{"formula": "KIrS2", "sg": "#164", "xc": "HSE06 hybrid DFT", "lowest zone-center optical phonon frequency (negative if imaginary) [cm⁻¹]": 98.73}
{"formula": "NbAs", "sg": "#63", "xc": "r2SCAN meta-GGA", "remark": "metallic, and in good metals electrons carry most of the heat", "B/G": 1.72, "longitudinal elastic wave velocity (vl) [km s⁻¹]": 6.05, "S-wave velocity VS [km s⁻¹]": 3.46, "Debye sound velocity vD [km s⁻¹]": 3.85, "Debye temperature θD [K]": 444, "κL,min [W/m-K]": 1.1, "lab value": "NbAs (Weyl semimetal phase, I41md): Debye temperature 450 K (single crystal, calorimetric, thermal relaxation calorimetry)"}
{"formula": "Th2N2Se", "sg": "#164", "xc": "r2SCAN meta-GGA", "E_hull [meV atom⁻¹]": 0.0, "cohesive energy of the solid [eV atom⁻¹]": 7.00, "volumetric mass density [g/cm^3]": 9.32, "ΔHf (incl. SOC) [eV atom⁻¹]": -2.202, "lab value": "density 9.43 g/cm³ (Ce2O2S type, X-ray density, X-ray diffraction)"}
{"formula": "Ba6SnO8", "sg": "#225", "xc": "DFT (PBEsol)", "longitudinal sound velocity vl (polycrystalline) [km s⁻¹]": 4.721, "transverse sound velocity vt of the polycrystalline aggregate [km s⁻¹]": 2.544, "θD^el [K]": 309.6}